Q: What does r2SCAN shifted to the HSE06 gap give for monoclinic Ca2NbN3 [#15]?
A: The refractive index at long wavelengths is 2.66, the electronic permittivity is 7.10, the refractive index at 589 nm is 3.15, the birefringence at long wavelengths is 0.343, the birefringence at 589 nm is 1.112 and the onset of direct absorption at 1 per μm is 2.06 eV.

Q: What does r2SCAN+rVV10 shifted to the HSE06 gap give for CuPCl [R-3m]?
A: The refractive index at long wavelengths is 2.83, the electronic permittivity is 8.03, the refractive index at 589 nm is 2.82, the birefringence at long wavelengths is 0.204, the birefringence at 589 nm is 0.543 and the onset of direct absorption at 1 per μm is 1.45 eV.

Q: What does r2SCAN+rVV10 shifted to the HSE06 gap give for triclinic Ba2LaGaS5 [#2]?
A: The refractive index at long wavelengths is 2.25, the electronic permittivity is 5.05, the refractive index at 589 nm is 2.35, the birefringence at long wavelengths is 0.050, the birefringence at 589 nm is 0.057 and the Abbe number is 17.

Task: estimate the r2SCAN shifted to the HSE06 gap result for BaAgInF6 [P312].
Answer: refractive index at long wavelengths 1.48, electronic permittivity 2.19, refractive index at 589 nm 1.49, birefringence at long wavelengths 0.010, birefringence at 589 nm 0.011 and Abbe number 70

Task: estimate the r2SCAN shifted to the HSE06 gap+SOC result for tetragonal SrYbI2F2 [#99].
Answer: refractive index at long wavelengths 1.87, electronic permittivity 3.50, refractive index at 589 nm 1.92, birefringence at long wavelengths 0.074, birefringence at 589 nm 0.084 and onset of direct absorption at 1 per μm 2.99 eV

Q: What does r2SCAN+U+rVV10 shifted to the HSE06 gap give for triclinic C9H10CoO9 [#2]?
A: The refractive index at long wavelengths is 1.73, the electronic permittivity is 2.99, the refractive index at 589 nm is 1.77, the birefringence at long wavelengths is 0.286, the birefringence at 589 nm is 0.328 and the Abbe number is 23.

Q: What does r2SCAN+rVV10 shifted to the HSE06 gap give for monoclinic C15H18F2O4 [#4]?
A: The refractive index at long wavelengths is 1.63, the electronic permittivity is 2.67, the refractive index at 589 nm is 1.66, the birefringence at long wavelengths is 0.100, the birefringence at 589 nm is 0.114 and the Abbe number is 42.

Task: estimate the r2SCAN+rVV10 shifted to the HSE06 gap result for rhombohedral Na3CaIn3Cl8 [#166].
Answer: refractive index at long wavelengths 1.88, electronic permittivity 3.54, refractive index at 589 nm 1.96, birefringence at long wavelengths 0.032, birefringence at 589 nm 0.016 and Abbe number 15

Q: What does r2SCAN+U+rVV10 shifted to the HSE06 gap give for triclinic Rb3Fe2I8 [#1]?
A: The refractive index at long wavelengths is 1.94, the electronic permittivity is 3.78, the refractive index at 589 nm is 2.15, the birefringence at long wavelengths is 0.024, the birefringence at 589 nm is 0.122 and the onset of direct absorption at 1 per μm is 1.81 eV.

Task: estimate the r2SCAN+U shifted to the HSE06 gap result for triclinic Mg3V5O4(BO3)4 [#1].
Answer: refractive index at long wavelengths 2.12, electronic permittivity 4.48, refractive index at 589 nm 1.79, birefringence at long wavelengths 0.471, birefringence at 589 nm 0.629 and onset of direct absorption at 1 per μm 1.38 eV

Q: What does r2SCAN+U shifted to the HSE06 gap give for monoclinic Na5MoO5 [#12]?
A: The refractive index at long wavelengths is 1.94, the electronic permittivity is 3.75, the refractive index at 589 nm is 2.06, the birefringence at long wavelengths is 0.092, the birefringence at 589 nm is 0.175 and the onset of direct absorption at 1 per μm is 2.10 eV.

Task: estimate the r2SCAN+rVV10 shifted to the HSE06 gap result for monoclinic CsLiZn2Cl6 [#15].
Answer: refractive index at long wavelengths 1.68, electronic permittivity 2.84, refractive index at 589 nm 1.71, birefringence at long wavelengths 0.035, birefringence at 589 nm 0.037 and Abbe number 45

Q: What does r2SCAN shifted to the HSE06 gap give for cubic Fr2TlGaF6 [#225]?
A: The refractive index at long wavelengths is 1.66, the electronic permittivity is 2.75, the refractive index at 589 nm is 1.68, the Abbe number is 48, the onset of direct absorption at 1 per μm is 6.53 eV and the computed onset above band gap is 0.35 eV.

Task: estimate the r2SCAN shifted to the HSE06 gap result for trigonal NaCaLaH6 [#143].
Answer: refractive index at long wavelengths 2.00, electronic permittivity 3.99, refractive index at 589 nm 2.07, birefringence at long wavelengths 0.021, birefringence at 589 nm 0.013 and Abbe number 18

When RbFeMo2O8 (P-3m1) is measured, the electronic permittivity is 4.01 (single crystal, in the basal plane, FTIR reflectivity).
Task: estimate the r2SCAN+U shifted to the HSE06 gap result for trigonal rubidium iron molybdate (RbFeMo2O8) [#147].
Answer: refractive index at long wavelengths 1.91, electronic permittivity 3.65, refractive index at 589 nm 1.97, birefringence at long wavelengths 0.017, birefringence at 589 nm 0.014 and Abbe number 21

Task: estimate the r2SCAN+rVV10 shifted to the HSE06 gap result for trigonal Gd2TeS2 [#164].
Answer: refractive index at long wavelengths 2.66, electronic permittivity 7.08, refractive index at 589 nm 2.89, birefringence at long wavelengths 0.030, birefringence at 589 nm 0.050 and onset of direct absorption at 1 per μm 2.76 eV

Task: estimate the r2SCAN+rVV10 shifted to the HSE06 gap result for monoclinic Cs3RbAg2Sb2 [#6].
Answer: refractive index at long wavelengths 2.59, electronic permittivity 6.72, refractive index at 589 nm 3.27, birefringence at long wavelengths 0.366, birefringence at 589 nm 0.844 and onset of direct absorption at 1 per μm 1.92 eV

Q: What does r2SCAN+rVV10 shifted to the HSE06 gap give for C26H26S2 [P-1]?
A: The refractive index at long wavelengths is 1.92, the electronic permittivity is 3.69, the refractive index at 589 nm is 2.03, the birefringence at long wavelengths is 0.579, the birefringence at 589 nm is 0.748 and the Abbe number is 8.9.

Task: estimate the r2SCAN+U shifted to the HSE06 gap result for LiNbO3-type lead nickelate.
Answer: refractive index at long wavelengths 2.52, electronic permittivity 6.33, refractive index at 589 nm 2.82, birefringence at long wavelengths 0.149, birefringence at 589 nm 0.241 and onset of direct absorption at 1 per μm 1.34 eV

Task: estimate the r2SCAN+rVV10 shifted to the HSE06 gap result for rhombohedral Na4DyEr3Se8 [#166].
Answer: refractive index at long wavelengths 2.37, electronic permittivity 5.60, refractive index at 589 nm 2.52, birefringence at long wavelengths 0.131, birefringence at 589 nm 0.179 and onset of direct absorption at 1 per μm 3.62 eV

Task: estimate the r2SCAN+rVV10 shifted to the HSE06 gap result for Li2BiNpTe4 [P2/m].
Answer: refractive index at long wavelengths 3.24, electronic permittivity 10.5, refractive index at 589 nm 3.99, birefringence at long wavelengths 0.105, birefringence at 589 nm 0.239 and onset of direct absorption at 1 per μm 1.86 eV

When SnS (Pnma) is measured, the electronic permittivity is 14 (single crystal, along c, 300 K, oscillator fit to polarised far-infrared reflectivity). When SnS (orthorhombic) is measured, the refractive index is 3.6 (single crystal, infrared, extrapolated to zero wavelength, excluding lattice and free-carrier parts, infrared reflection).
Q: What does r2SCAN+rVV10 shifted to the HSE06 gap give for tetragonal tin monosulfide (SnS) [#83]?
A: The refractive index at long wavelengths is 2.91, the electronic permittivity is 8.46, the refractive index at 589 nm is 3.49, the birefringence at long wavelengths is 0.173, the birefringence at 589 nm is 0.461 and the onset of direct absorption at 1 per μm is 1.85 eV.

In the lab, KZr2(PO4)3 (R-3c) shows a refractive index of 1.656 (at 589 nm, least principal value).
Task: estimate the r2SCAN shifted to the HSE06 gap result for rhombohedral potassium zirconium phosphate (KZr2(PO4)3) [#167].
Answer: refractive index at long wavelengths 1.65, electronic permittivity 2.72, refractive index at 589 nm 1.67, birefringence at long wavelengths 0.019, birefringence at 589 nm 0.020 and Abbe number 49

Task: estimate the r2SCAN shifted to the HSE06 gap result for monoclinic FrLi5(BO3)2 [#15].
Answer: refractive index at long wavelengths 1.61, electronic permittivity 2.59, refractive index at 589 nm 1.62, birefringence at long wavelengths 0.029, birefringence at 589 nm 0.029 and Abbe number 60